Computed values

orthorhombic NiMnY2Ge4 (Amm2) / r2SCAN / principal component of the electric field gradient at the manganese site: -3.07 ×10²¹ V/m² / Mn-site field-gradient asymmetry parameter: 0.76 / unsigned quadrupole coupling constant (QCC) of Mn: 24.5 MHz / Mn NQR frequency ν_NQR (highest line): 6.74 MHz / principal component of the electric field gradient at the nickel site: 1.12 ×10²¹ V/m² / Ni-site field-gradient asymmetry parameter: 0.34
antiferroelectric PbZrO3(001) grown on cubic ZnTe(100) / r2SCAN+rVV10 with HSE06 band edges / valence-band offset (PbZrO3 minus ZnTe): -1.41 eV / conduction-band offset (PbZrO3 minus ZnTe): 0.09 eV
MgIr3 (Imm2) / HSE06 / electronic DOS in a window of about ±0.2 eV centered on the Fermi energy: 0.351 states/eV per atom / mean Fermi speed: 7.183 10⁵ m/s / G_Hill: 145.1 GPa / Young's modulus (Voigt–Reuss–Hill average): 371.5 GPa / νH: 0.280 / longitudinal wave velocity of the polycrystalline aggregate: 5.200 km/s
tetragonal Sn4SbAs2 (I-42m) / r2SCAN+rVV10 / density of states at the Fermi energy including spin-orbit interaction: 0.32 per eV per atom
orthorhombic RbCdCl3 (rubidium cadmium trichloride) (Pnma), Cd(i) / r2SCAN+rVV10 with HSE06 band edges (remark: further charges may be stable) / ZPL (h⁺ capture at q = 0): 3.04 eV / relaxation energy for hole capture in charge state 0: 1.09 eV / mean phonon energy of the q → q + 1 hole-capture transition with q = 0: 23 meV / lower-bound Huang-Rhys factor for capture of a hole by the defect with charge 0: 46.9 / classical nonradiative hole-trapping barrier (defect charge 0 before capture): 0.87 eV / peak photon energy emitted if hole capture by the 0 charge state is radiative: 1.95 eV
monoclinic Al2O3 (aluminum(III) oxide) (C2/m) / r2SCAN (remark: without LO-TO splitting) / highest optical phonon frequency at Γ: 917 cm-1; vs expt.: Al2O3 (corundum, R-3c): highest zone-centre phonon 751 cm⁻¹ (ceramic, Raman backscattering)
monoclinic PuGaCl5 (C2/c) / r2SCAN+rVV10 / mh* (⊥ bc plane): 3.5 m_0 / hole effective mass along the b axis: 5.4 m_0 / effective hole mass along the crystallographic c axis: 7.3 m_0
Rb2CuAlAs2 (Ibam) / r2SCAN+rVV10 / net magnetic moment μ: 0.0 μB per atom
tetragonal AgNbHf (P4/nmm) / r2SCAN / real part ε1 of the complex permittivity for 633 nm light: 6.2 / ε2 at 633 nm: 23
tetragonal LaCuOS (lanthanum copper oxysulfide) (P4/nmm) / PBEsol / lowest optical-branch frequency at the BZ center (negative for an imaginary mode): 69.67 cm-1
monoclinic Ce2LiK3S6 (C2/m) / r2SCAN+rVV10 shifted to the HSE06 gap / theoretical absorption onset relative to the band gap: 0.13 eV / energy at which direct absorption first reaches 10 per micrometre: 2.70 eV / α_dir(589 nm): 0.00 per μm / limiting efficiency of a 0.5-micrometre-thick solar cell based on the direct absorption spectrum: 10.0 %
monoclinic Co2Ni3Se8 (C2/m) / r2SCAN / minimum Co–Se interatomic distance: 2.31 Å / minimum Ni–Se interatomic distance: 2.35 Å
CoPd2Te4 (C2/m) / r2SCAN / theoretical Eg: 0.0 eV
tetragonal ZnCuZr2 (P4/mmm) / r2SCAN / E_f: -0.2 eV per atom
trigonal Nb3MnS6 (P3m1) / r2SCAN+rVV10 / volume: 18 Å³/atom
rhombohedral BiGa3B4O12 (R32) / r2SCAN / mean atoms-in-molecules (AIM) basin volume for Bi: 16.6 Å3 / mean atoms-in-molecules (AIM) basin volume for Ga: 6.9 Å3 / mean atoms-in-molecules (AIM) basin volume for B: 1.4 Å3 / mean atoms-in-molecules (AIM) basin volume for O: 12.7 Å3